First-principles data

Task: estimate the DFT-r2SCAN result for B2 ruthenium monoaluminide (+1% (111) biaxial strain) (remark: without LO-TO splitting).
Answer: highest-frequency Γ mode without LO–TO splitting 331 cm-1

Task: estimate the r2SCAN+D4 result for SbAsO4 [C2/c, no. 15].
Answer: mass per unit volume 5.84 g/cm3

Task: estimate the DFT-r2SCAN result for ordered LaSb0.5As0.5 [I4_1/amd, no. 141].
Answer: ΔHf -1.65 eV atom⁻¹

Task: estimate the DFT-HSE06 result for wurtzite zinc telluride (ε_[0001] = +1.6%, uniaxial).
Answer: calculated electronic band gap 2.20 eV
As measured, ZnTe (P63mc) has a band gap of 2.3 eV (nanostructure, micro-photoluminescence of single nanowires at room temperature).

Q: What does r2SCAN+rVV10 give for PoTe [Fm-3m, no. 225]?
A: The ΔHf is 0.02 eV atom⁻¹.

Q: What does LAK give for the (010) face of RbAgHfTe3 [P2_1/m, no. 11] (12.5 Å thick layer) (remark: doubtful: it includes the strain energy of another functional's geometry)?
A: The surface energy σ is 0.24 J/m^2.

Q: What does r2SCAN+U give for CsIn2CrCl6 [Cm, no. 8]?
A: The V/N is 30.2 Å³/atom.

Task: estimate the DFT-r2SCAN result for Cs2Mo3O9(SeO3) [P6_3, no. 173].
Answer: electronic contribution to the dielectric constant 4.01, min ω_opt(Γ) 25 cm-1, highest zone-centre vibrational frequency including the LO shift 979 cm-1 and mean infrared-active phonon frequency 90 cm-1

Q: What does DFT-PBE give for YSc2N3 [C2/m, no. 12] (+0.5% (001) biaxial strain) (remark: without LO-TO splitting)?
A: The highest-frequency Γ mode without LO–TO splitting is 594 cm-1.

Q: What does PET-OMAD-S (machine-learned potential) give for B2PN [Cm, no. 8]?
A: The Hill shear modulus is 178.4 GPa, the E_VRH is 422.4 GPa, the frequency of the highest optical mode at Γ in the computed cell is 971.0 cm-1, the excess enthalpy over a mechanical mixture of P63mc BN and P63mc BP is 514.7 meV per atom, the isotropic Poisson ratio (VRH) is 0.183 and the hardness (Vickers, empirical estimate) is 26.95 GPa.

Task: estimate the r2SCAN+rVV10 result for YBr4O(ClO2) [Pc, no. 7].
Answer: mass per unit volume 3.94 g/cm3 and crystal binding energy relative to isolated atoms 3.17 eV atom⁻¹

Q: What does PET-OMat-S (machine-learned potential) give for the neutral Ag vacancy (site 2 of 3) in Au3Ag5 [P-6m2, no. 187] (supercell of 24 atoms, under silver-rich conditions)?
A: The defect formation enthalpy ΔHf is 0.68 eV.